Calculated properties

r2SCAN meta-GGA gives monoclinic Li₅Cu(PO₄)₂ (space group Pm) a volume of 9.8 Å³ per atom.

PBEsol, harmonic predicts that monoclinic lithium metavanadate (space group C2/c) has a lowest optical phonon at Γ (negative if imaginary) by PBEsol of -41 cm⁻¹, a highest phonon at Γ without the LO shift by PBEsol of 989 cm⁻¹, a lowest phonon among the waves that double the cell (negative if imaginary) by PBEsol of -45 cm⁻¹, a most imaginary phonon (negative, or 0 if there is none) by PBEsol of -45 cm⁻¹ and a top of the phonon spectrum by PBEsol of 1028 cm⁻¹.

GW (G0W0 from PBEsol) predicts that rhombohedral Ba₂SbTaO₆ (space group R3̄) (at 6 GPa) has a calculated smallest direct gap of 2.363 eV.

LDA (VWN) gives Hf2ZrN (space group Cmmm) a density of states within about 0.2 eV of the Fermi level of 0.458 states/eV per atom and a mean Fermi velocity of 3.820 10⁵ m/s.

r2SCAN meta-GGA predicts that Ba2CaWN4 (space group Fddd) has a hole Frohlich coupling of 3.21, a hole polaron binding of 119 meV, a hole polaron mass of 2.5 m_e and a mean longitudinal polar phonon of 36 meV.

r2SCAN+rVV10 gives rhombohedral K₃Pd₃As₂ (space group R3̄m) a unscreened plasma energy of free electrons of 2.17 eV, a sunlight absorbed by an opaque piece of 62 %, a daylight through a 10 nm film of 74 %, a width of hyperbolic range of 0.00 eV and a mean interband ε2 from 800 to 2500 nm of 15.

r2SCAN meta-GGA predicts that YNb3Fe8 (space group P3m1) has a volume of 14.4 Å³ per atom.

r2SCAN meta-GGA predicts that CaCo2In3 (space group Cmcm) has a density of 6.90 g/cm³.

r2SCAN+rVV10 predicts that rhombohedral Cs₂Rb₂CdP₂ (space group R3̄m) has a bulk modulus of 16 GPa.

r2SCAN with HSE06 band edges predicts that a Li-for-Ca substitution in monoclinic dicalcium hexaborate (space group P2₁/c) (site 4e, (x, y, z) = (0.42, 0.16, 0.64), μ limit with the lowest defect E_form) (remark: further charges may be stable) has a formation energy with Fermi level in mid gap of -0.53 eV.

r2SCAN+rVV10 gives triclinic ScPSe₂S₂ (space group P1̄) a bulk over shear modulus of 1.64, a longitudinal sound speed of 3.52 km/s, a transverse sound speed of 2.04 km/s, a mean sound speed of 2.26 km/s, a Debye temperature of 235 K and a minimum lattice thermal conductivity of 0.51 W/(m K).

r2SCAN meta-GGA gives cubic Zr₆ZnSn (space group Pm3̄) a states at the Fermi level per eV per atom of its element (Zr 4d) of 1.14, a states at the Fermi level per eV per atom of its element (Zn 3d) of 0.027, a states at the Fermi level per eV per atom of its element (Sn 5s) of 0.035 and a states at the Fermi level per eV per atom of its element (Sn 5p) of 0.33.

r2SCAN meta-GGA predicts that MgHfZnIn (space group Pmmm) has a unscreened plasma energy of free electrons of 4.75 eV, a least unscreened plasma energy over polarisations of 4.58 eV, a lowest plasmon of 13.28 eV, a sunlight absorbed by an opaque piece of 45 %, a daylight through a 10 nm film of 23 % and a width of hyperbolic range of 0.00 eV.

r2SCAN+rVV10 gives monoclinic La₄IrTeS₂ (space group P2/m) a plasma frequency of 2.39 eV, a rms Fermi velocity of 3.17 ×10⁵ m/s, a resistivity times mean free path of 30.1 ×10⁻¹⁶ Ω m², a lowest plasma frequency of 1.87 eV, a highest plasma frequency of 2.85 eV and a resistivity times mean free path along best axis of 22.4 ×10⁻¹⁶ Ω m².

r2SCAN meta-GGA gives orthorhombic Eu₃Pd₄As₄ (space group Pmmm) a states at the Fermi level per eV per atom of its element (Eu 5d) of 0.22, a states at the Fermi level per eV per atom of its element (Eu 4f) of 1.55, a states at the Fermi level per eV per atom of its element (Pd 4d) of 0.20, a states at the Fermi level per eV per atom of its element (As 4s) of 0.017 and a states at the Fermi level per eV per atom of its element (As 4p) of 0.30.

r2SCAN meta-GGA gives NaSeO2Br (space group P21/m) a hole mass (along b) of 0.70 m_e and a hole mass (at 4° from c) of 4.6 m_e.

r2SCAN meta-GGA predicts that hexagonal Y₃RhGa₃Si₂ (space group P6̄2m) has a resistivity times mean free path along worst axis of 39.4 ×10⁻¹⁶ Ω m².

r2SCAN meta-GGA gives monoclinic Ca₂YNi₄Ga₂ (space group C2/m) a width of hyperbolic range of 0.00 eV and a mean interband ε2 from 800 to 2500 nm of 31.

r2SCAN meta-GGA predicts that monoclinic VWP₄ (space group Cm) has a states at the Fermi level of 0.32 per eV per atom.

r2SCAN meta-GGA predicts that Sc2In (space group P63/mmc) has a mean energy of a set of vacancies of 1.45 eV.

r2SCAN+U predicts that monoclinic RbNpVO₆ (space group C2) has a quadrupole coupling size (V) of 7.39 MHz and a highest NQR line (V) of 1.55 MHz.

r2SCAN+rVV10 and HSE06 gives orthorhombic VC₁₀N₂H₈F₃ (space group I222) a highest polar longitudinal frequency of 3179 cm-1.

r2SCAN meta-GGA gives the orthorhombic Ni₂RhIn₃ (041) surface (space group Cmmm) (without spin polarization) a surface energy of 1.28 J/m².

HSE06 hybrid DFT gives tetragonal SrCaAl (space group P4/nmm) (at the lattice parameters of SrCaZn) a lowest optical phonon at the zone centre (negative if imaginary) of 73.88 cm⁻¹.

r2SCAN meta-GGA predicts that rhombohedral CaLu₄Hf₃N₈ (space group R3̄m) has a least plasma energy over polarisations of 4.98 eV, a ratio of the second-greatest to the greatest of the three principal plasma energies of 1, a share of sunlight that a flat surface absorbs of 49 %, a transmittance of daylight through a film 10 nm thick of 92 %, a plasmonic quality −ε1/ε2 at 633 nm of 0.00 and a reflectance at 633 nm of 3 %.

r2SCAN meta-GGA gives trigonal ZnB₄N₄ (space group P3̄m1) a least plasma energy over polarisations of 0.00 eV, a ratio of the second-greatest to the greatest of the three principal plasma energies of 1, a share of sunlight that a flat surface absorbs of 67 %, a transmittance of daylight through a film 10 nm thick of 79 %, a plasmonic quality −ε1/ε2 at 633 nm of 0.00 and a reflectance at 633 nm of 10 %.

r2SCAN + SOC gives monoclinic KPI₄ (space group C2) a r2SCAN gap with the coupling of 1.88 eV.

r2SCAN meta-GGA gives BiHP4O12 (space group P-1) a mean Bader charge (Bi) of 2.26 e, a mean Bader charge (H) of 0.68 e, a mean Bader charge (P) of 3.88 e and a mean Bader charge (O) of -1.54 e.

TM predicts that orthorhombic ReNiB₂ (space group Amm2) has a volume of 9.0 Å³ per atom.

OFR2 gives Ag3Te (space group P63/mmc) a calculated band gap of 0.00 eV.

r2SCAN meta-GGA gives YRu4P12 (space group Im-3) a shear modulus of 107 GPa, a Young's modulus of 266 GPa, a Poisson ratio of 0.25, a density of 5.50 g/cm³, a hydrostatic bulk modulus of 175 GPa and a universal anisotropy index of 0.01. Experiment gives YRu4P12 (Im-3) a bulk modulus of 183 GPa (powder, high-pressure synchrotron X-ray diffraction).

DFT (PBEsol) predicts that cubic PdAsSe (space group P2₁3) has a bulk modulus of 114 GPa.